crystal  symmetry  system  theory  remark  result  observed
CO  Pnma  P = 2 GPa  mBJ  -  electron effective mass 1.41 m_0  -
Cl₆KScSr  P-31c  -  r²SCAN+rVV10  -  shortest Sc–Cl bond length 2.50 Å; shortest Sr–Cl bond length 2.88 Å; shortest K–Cl bond length 3.09 Å  -
Cd4SSeTe2  Amm2  -  DFT-PBEsol  -  compression modulus 48 GPa  -
Hf4TiS6Se4  P3m1  +0.5% uniaxial strain along [1-100]  r²SCAN+D3(BJ)  -  E(ε) − E(0) 0.237 meV atom⁻¹; uniaxial normal stress (compression negative) 0.654 GPa  -
Fe₂I₅Ra₄S₄  I4/m  -  r²SCAN+rVV10  -  formation energy from the elements -1.8 eV atom⁻¹  -
BaSr4O5  I4/m  -  DFT-r2SCAN  -  compression modulus 89 GPa  -
AgGaZn₂  R3m  -  DFT-r2SCAN  -  unscreened free-electron (Drude) plasma energy 8.65 eV; lowest principal unscreened plasma frequency 8.10 eV; energy of the lowest-lying plasmon 11.39 eV; localised surface plasmon Q factor (−ε1/ε2) for 633 nm light 0.89; solar absorptance αs (opaque) 17 %; luminous transmittance T_lum for a 10 nm thin film 13 %  -
Cu₂Ni₃Sc  P6/mmm  -  DFT-r2SCAN  -  spectral extent of optical hyperbolicity 0.00 eV; mean imaginary dielectric constant ε₂ due to interband transitions at wavelengths of 800 to 2500 nm 53  -
AgB2AsO6  C2/c  -  r²SCAN+rVV10  -  shortest B–O bond length 1.37 Å; shortest As–O bond length 1.65 Å; shortest Ag–O bond length 2.25 Å  -
CuRb₂Se₄Ta  Fddd  Hᵢ defect, defect formation energy minimized over growth conditions  r²SCAN+rVV10 with HSE06 band edges  -  formation energy (EF = Eg/2) 2.07 eV  -
AgAuC₂Ir₂Lu₄  I4/mmm  shear strain of +2.25% between the [100] and [001] directions  DFT-r2SCAN  -  DOS near EF (about ±0.2 eV) 0.244 states/eV per atom; E(ε) − E(0) 1.350 meV atom⁻¹; shear stress σs 1.061 GPa  -
C₂₀H₂₄Br₂N₈O₆S₂  P-1  -  r²SCAN+rVV10  -  average Bader volume per C atom 10.3 Å3; average Bader volume per H atom 4.4 Å3; average Bader volume per O atom 17.3 Å3; average Bader volume per N atom 16.2 Å3; average Bader volume per S atom 5.1 Å3; average Bader volume per Br atom 36.4 Å3  -
orthorhombic CaO₃Ti  -  -  DFT-r2SCAN  has imaginary modes  minimum phonon frequency (negative if imaginary) -33 cm^-1; highest phonon frequency ω_max 813 cm^-1  -
MgSe₄SiTl₂  I-42m  -  AM05  -  shear modulus (VRH average) 11.44 GPa; polycrystalline Young's modulus (Hill) 30.03 GPa; elastic stiffness constant C11 40.97 GPa; elastic stiffness constant C12 16.71 GPa; elastic stiffness constant C13 14.29 GPa  -
Mg₂RaS₂Te  Immm  -  PET-MAD-S 1.6 (machine-learned potential)  -  average volume per atom 27 Å^3/atom  -
Ga₂V₂Y  I4/mmm  P = 5 GPa  DFT-r2SCAN  -  minimum optical phonon frequency ω_min at the Γ point (imaginary modes negative) 151.4 cm^-1  -
AuMn₅S₈  F-43m  -  DFT-r2SCAN  -  3d orbital population per Mn atom (occupied states) 5.3; normalized first moment of the occupied Mn 3d projected density of states about EF -3.45 eV; 5d orbital population per Au atom (occupied states) 9.4; normalized first moment of the occupied Au 5d projected density of states about EF -4.20 eV; 3p orbital population per S atom (occupied states) 4.8; normalized first moment of the occupied S 3p projected density of states about EF -3.75 eV  -
C₃₀H₃₂N₂  P-1  -  r²SCAN+rVV10  -  Vzz(N) -11.2 ×10²¹ V/m²; nitrogen electric field gradient (EFG) asymmetry parameter 0.01; magnitude of CQ(N) 5.52 MHz; max. NQR freq. (N) 4.15 MHz  -
CoCuNi  P4/nmm  -  DFT-r2SCAN  -  compression modulus 200 GPa  -
Ge-I  -  -  BEEF-vdW  -  shear modulus of a randomly oriented polycrystal 43.9 GPa; E_iso 104 GPa; ν (polycrystalline) 0.185; elastic stiffness constant C11 98.5 GPa; elastic stiffness constant C12 33.4 GPa; elastic stiffness constant C13 33.4 GPa  shear modulus 53 GPa, Young's modulus 128 GPa, Poisson's ratio 0.207 (isotropic average of measured elastic constants), C11 129 GPa (diamond), C12 48 GPa (diamond)
zinc ferrite (100) [Fd-3m] deposited on indium phosphide (100) [F-43m]  -  -  r²SCAN+rVV10 with HSE06 band edges  -  VBM of ZnFe₂O₄ relative to InP -0.947 eV; CBM of ZnFe₂O₄ relative to InP 0.559 eV  -
4H-CSi  -  Ti_Si-Vac_Si  DFT-HSE06  Ti_Si–v_Si can rearrange into a lower defect  (3-/2-) defect level above the top of the valence band 2.61 eV; (3-/2-) defect level below the bottom of the conduction band 0.53 eV  -
Cr₃MnRh₁₂  P4/mmm  -  DFT-r2SCAN  -  C11 358 GPa; C12 170 GPa; C13 170 GPa; C33 357 GPa; C44 173 GPa; C66 176 GPa  -
CuHgO₄Pt  Imma  -  r²SCAN+U  -  Vzz(Cu) -13.5 ×10²¹ V/m²; copper electric field gradient (EFG) asymmetry parameter 0.20; magnitude of CQ(Cu) 71.9 MHz; max. NQR freq. (Cu) 36.2 MHz  -